At the PW91 level, TiWCN (P4/mmm) shows a theoretical band-gap energy of 0.0 eV.
According to DFT (PBE), TiCoIrAl (Pmmm) (ε_biax = +1% in the (010) plane) has a theoretical band-gap energy of 0.0 eV.
At the DFT (r2SCAN) level, CsCuAu₂Te₂ (Cccm) shows a theoretical band-gap energy of 0.7 eV.
At the PBEsol+D3(BJ) level, HgBe₂P₂ (P3̄m1) shows a theoretical band-gap energy of 0.0 eV.
At the DFT (r2SCAN) level, D03 LaMg₃ shows a theoretical band-gap energy of 0.0 eV. Experiment gives it a band gap of 0 eV (a metal, no gap).
According to B3LYP, LiCuS₂ (Pnnm) (in the unit cell of LiAgS₂) has a theoretical band-gap energy of 1.2 eV.
At the hybrid DFT (HSE06) level, NaInSi₂O₆ pyroxene shows a theoretical band-gap energy of 5.6 eV.
According to DD-r2SCANH with spin-orbit coupling, CaSnSe₂ (R3̄m) has a theoretical band-gap energy of 1.6 eV.
At the r2SCAN+U level, CrMoO₆ (Imm2) shows a theoretical band-gap energy of 2.3 eV.
At the DFT (r2SCAN) level, Li7N2F (Cmcm) shows a theoretical band-gap energy of 1.8 eV.
At the r2SCAN0 level, BaSr₂PbF₈ (I4/mmm) shows a theoretical band-gap energy of 7.8 eV.
According to DFT (PBE), PtCoO₂ (R3̄m) (ε_biax = +1.5% in the (0001) plane) has a theoretical band-gap energy of 0.0 eV. Experiment gives unstrained PtCoO2 (delafossite 3R, R-3m) a band gap of 0 eV (metallic, no gap).
According to hybrid DFT (HSE06), Cs2NaSbF6 (Fm-3m) has a theoretical band-gap energy of 5.5 eV.
According to DFT (PBEsol), ScAl₂N₃ (P3m1) has a theoretical band-gap energy of 2.8 eV.
According to GFN1-xTB (tight binding), anatase TiO₂ (ε_biax = +1% in the (001) plane) has a theoretical band-gap energy of 1.7 eV. When unstrained TiO2 (anatase, I41/amd) is measured, the band gap is 3.2 eV.
According to r2SCAN+U, CoPO4 (Cc) has a theoretical band-gap energy of 1.7 eV.
According to r2SCAN+rVV10, Bi2MnSe4 (R-3m) has a theoretical band-gap energy of 1.0 eV.
At the hybrid DFT (HSE06) level, Ac₃ScTe₆ (R3̄c) shows a theoretical band-gap energy of 1.5 eV.
According to hybrid DFT (HSE06), cubic Rb₂GeF₆ has a theoretical band-gap energy of 8.6 eV.
According to DD-r2SCANH with spin-orbit coupling, RbBaCuC4 (I4mm) has a theoretical band-gap energy of 4.3 eV.
At the DFT (PBEsol) level, KLiS (P4/nmm) shows a theoretical band-gap energy of 3.1 eV.
At the DFT (PBE) level, KMnCrS₄ (P2₁/m) shows a theoretical band-gap energy of 0.3 eV.
According to r2SCANh, AgMoO₂(AsO₄) (Pca2₁) has a theoretical band-gap energy of 2.6 eV.
At the DFT (LDA) level, a (112̄0)-oriented surface of ordered Mg₀.₅Zn₀.₅O (P6̄m2) (film 7.0 angstroms in thickness) shows a theoretical band-gap energy of 1.6 eV. In the lab, Mg0.5Zn0.5O (alloy) shows a band gap of 4.5 eV (film, metastable solid solution).
At the DFT (r2SCAN) level, KHg4 (I4/mmm) shows a theoretical band-gap energy of 0.0 eV. Measurements on KHg4 (phase not stated) find a band gap of 0 eV (a metal, no gap).
At the hybrid DFT (HSE06) level, hexagonal Li₂O₂ shows a theoretical band-gap energy of 4.4 eV. When it is measured, the optical gap is 3.0 eV (powder, 295 K, UV/Vis diffuse reflectance).
At the HSE06@PBE level, zinc-blende ZnS (F-43m) (+2.4% biaxial strain in the (001) plane) shows a theoretical band-gap energy of 3.2 eV. Measurements on unstrained ZnS (zincblende, F-43m) find a band gap of 3.7 eV (300 K).
According to hybrid DFT (HSE06), Pb(SCN)₂ (C2/c) has a theoretical band-gap energy of 3.5 eV.
At the an optimally tuned hybrid with spin-orbit coupling level, cotunnite-type BaBr₂ shows a theoretical band-gap energy of 6.7 eV.
At the r2SCAN+U level, MnTiO₄ (Pmmm) shows a theoretical band-gap energy of 0.8 eV.
At the DFT (PBEsol) level, ordered Sc₀.₂₅In₀.₇₅N (P3m1) shows a theoretical band-gap energy of 0.6 eV.
According to hybrid DFT (HSE06), 2H-MoSe₂ has a theoretical band-gap energy of 1.4 eV. In the lab, MoSe2 (P63/mmc) shows a band gap of 1.11 eV.